cubic NaRa$_{4}$Bi$_{3}$O$_{12}$ in Im-3m, #229 / r²SCAN / E_above_hull 0.0 meV atom⁻¹ / cohesive energy 4.34 eV/atom / crystallographic density D$_{x}$ 8.91 g/cm^3 / ΔE$_{f}$ with SOC -1.874 eV/atom
trigonal SnGeTe$_{3}$ in P-31m, #162 / r2SCAN+rVV10 / principal EFG component V$_{zz}$ at the Sn site 1.03 ×10²¹ V/m² / EFG asymmetry (Sn) 0.00 / principal EFG component V$_{zz}$ at the Ge site -3.66 ×10²¹ V/m² / EFG asymmetry (Ge) 0.00 / magnitude of the Ge quadrupole coupling constant 17.4 MHz / maximum germanium nuclear quadrupole resonance (NQR) frequency 2.89 MHz
tetragonal platinum manganese (MnPt) in P4/mmm, #123 / PBE+D3 / Mn spin moment 3.60 μ_B [lab value: ordered moment = 4.3 μB (for Mn, neutron diffraction)]
trigonal MgAu$_{6}$Zn$_{2}$ in P-3m1, #164 / r²SCAN / ρλ product along the least favorable axis 11.3 ×10⁻¹⁶ Ω m²
orthorhombic RbBaPS$_{4}$ in Pnma, #62, (1 0 1)-oriented surface, Rb termination above 2 S, from the bulk band edges / r2SCAN+rVV10 / surface electron affinity χ 2.43 eV
B20 cobalt monosilicide, (110) biaxial strain, ε = -1.5% / r²SCAN / E$_{strained}$ − E$_{unstrained}$ 7.292 meV atom⁻¹ / mean in-plane stress (negative in compression) -7.436 GPa
theta-Al2O3 in C2/m, Ga on Al's site next to Si on Al's site / HSE / association energy (isolated defects minus complex) for E$_{F}$ at the VBM 0.03 eV / association energy (isolated defects minus complex) for E$_{F}$ at midgap 0.03 eV / association energy (isolated defects minus complex) for E$_{F}$ at the CBM 0.83 eV / association energy (isolated defects minus complex) for neutral defects 0.27 eV
trigonal In$_{3}$Te$_{2}$ in P-3m1, #164 / r2SCAN+rVV10 / crystallographic density D$_{x}$ 6.31 g/cm^3 / decomposition energy (negative if stable) 129 meV atom⁻¹ / cohesive energy 2.81 eV/atom / total DOS at the Fermi energy 0.43 per eV per atom
tetragonal ZrPdIn$_{5}$ in P4/mmm, #123 / r²SCAN / ω$_{p}$ 4.80 eV / root-mean-square Fermi velocity 7.09 ×10⁵ m/s / resistivity–mean free path product (ρλ) 16.3 ×10⁻¹⁶ Ω m² / min. plasma freq. 3.41 eV / maximum plasma energy ħω_p 5.36 eV / ρ$_{0λ}$ along the best axis 13.5 ×10⁻¹⁶ Ω m²
rhombohedral LiDyS$_{2}$ in R-3m, #166 / HSE (remark: 4f levels left out) / calculated minimum direct energy gap 3.94 eV
BaAuAs in P-6m2 / rSCAN / atomic volume 27.9 Å^3/atom
rhombohedral CuGePS in R3m, #160 / r²SCAN / pressure derivative of the highest mode frequency 5.1 cm-1/GPa / Grüneisen parameter γ$_{i}$ of the highest-wavenumber mode 1.08 / minimum Grüneisen coefficient of vibrational modes with wavenumbers of at least 50 cm-1 -0.8 / volumetric elastic modulus 86 GPa
InTeSe in P21/c / r2SCAN+rVV10 / effective hole mass parallel to b 0.23 m_0 / effective mass of holes at 6° to the bc-plane normal 0.73 m_0 / hole mass 6° off the c-axis 1.5 m_0
rhombohedral strontium hexafluorotitanate (SrTiF$_{6}$) in R-3m, #166 / GGA-PBEsol (remark: doubtful) / directionally averaged hole effective mass (harmonic mean) 2.806 m_0
tetragonal TaCo$_{2}$Ni in I-4m2, #119, (1 0 0)-oriented surface, 9.0 Å slab / GGA-PBEsol / work function Φ 4.54 eV
Pm-3m scandium trialuminide (110)/P4/nmm lanthanum copper oxysulfide (102) interface / r2SCAN+rVV10 (remark: this method failed a lab check: work of separation) / work of separation W$_{sep}$ 1.72 J m-2
tetragonal iron trigallide (FeGa$_{3}$) in P4$_{2}$/mnm, #136 / r²SCAN / E_above_hull 0.0 meV atom⁻¹ / cohesive energy 3.40 eV/atom / crystallographic density D$_{x}$ 7.08 g/cm^3
tetragonal Cd$_{4}$ZnSe$_{5}$ in I-4, #82 / GGA-PBEsol / directionally averaged hole effective mass (harmonic mean) 0.148 m_0
monoclinic Pd$_{2}$Pt$_{8}$In in C2/m, #12 / r²SCAN / number of electrons in occupied 5p states per In atom 2.2 / normalized first moment of the occupied In 5p projected density of states about E$_{F}$ -4.85 eV
CrV2O6 in P-1 / r2SCAN+U / DOS effective mass m$_{d}$* of the conduction band 7.4 m_0 / effective conduction band density of states (300 K) 5.1e+20 cm⁻³ / CB1–CB2 separation within the CBM spin channel 0.06 eV / hole effective mass m$_{h}$* 4.8 m_0 / m*$_{DOS}$,h 4.3 m_0 / 300 K effective density of valence-band states N$_{V}$ 2.2e+20 cm⁻³
monoclinic TlEuW$_{2}$O$_{8}$ in C2/c, #15 / r²SCAN / m$_{e}$* 13.00 m_0
orthorhombic Rb$_{2}$AgNbS$_{4}$ in Fddd, #70, S-site vacancy, growth conditions giving the lowest defect formation energy / r2SCAN+rVV10 with HSE06 band edges (remark: further charges may be stable) / defect formation energy of the +2 charge state for E$_{F}$ at the valence band edge 2.21 eV / defect formation energy of the +1 charge state for E$_{F}$ at the valence band edge 1.65 eV / defect formation energy of the 0 charge state for E$_{F}$ at the valence band edge 2.71 eV
orthorhombic KPt$_{5}$Ge$_{2}$ in Immm, #71 / r²SCAN / real part of the dielectric function at 633 nm -2.2 / imaginary permittivity ε″ at 633 nm 21
Hf4Pt4ZnHg3 in P-1 / r²SCAN / atomic volume 18.4 Å^3/atom
Sc4TcGa in #216 / r²SCAN / shear modulus 27 GPa / Young's modulus 72 GPa
monoclinic AgZnAl$_{4}$ in C2/m, #12 / r²SCAN / atomic volume 15.9 Å^3/atom
orthorhombic CsIn$_{2}$ in Imma, #74 / LDA (remark: without LO-TO splitting) / ω$_{max}$(Γ) 121 cm⁻¹
monoclinic Au$_{3}$P$_{11}$ in Cm, #8 / r2SCAN + SOC (remark: The undoped crystal's own electrons and holes change the coefficient by 10 μV/K or more up to 10¹⁸ per cm³ at 900 K, and the second set's often at heavier doping and lower temperature too. Those values hang on the gap, and on giving electrons and holes the same relaxation time. r2SCAN usually makes a gap too narrow. HSE06 gives these bands a gap of 1.06 eV) / electrical conductivity per relaxation time σ/τ of the undoped material at 600 K 0.0094 ×10¹⁸ per Ω m s / electrical conductivity per relaxation time σ/τ of the undoped material at 900 K 0.14 ×10¹⁸ per Ω m s
monoclinic cesium uranyl chloride (Cs$_{2}$UO$_{2}$Cl$_{4}$) in C2/m, #12 / r²SCAN / lattice parameter a 12.01 Å / b lattice parameter 7.718 Å / length of lattice vector c 5.877 Å / crystallographic density D$_{x}$ 4.207 g/cm^3 / ⟨d$_{NN}$⟩ 2.516 Å / angle β between the conventional lattice vectors a and c 101.0 degrees [lab value: a = 11.929, b = 7.704, c = 5.816 Å (X-ray diffraction, on the paper's own axes)]
monoclinic Ba$_{2}$CaCr$_{2}$F$_{14}$ in P2/c, #13 / r2SCAN+U / 300 K effective density of valence-band states N$_{V}$ 6e+20 cm⁻³ / energy offset ΔE to the next same-spin valence band 0.00 eV / E$_{VBM}$ − E$_{VBM}$(opposite spin) 0.29 eV
cubic TcSi in P2$_{1}$3, #198 / isotropic Eliashberg theory in r2SCAN / T$_{c}$ (isotropic Migdal–Eliashberg) 2.9 K
orthorhombic V$_{5}$Ru$_{3}$ in Cmmm, #65 / r²SCAN / saturation magnetic polarisation J$_{s}$ 0.045 T / electron spin polarisation at ε$_{F}$ 42 %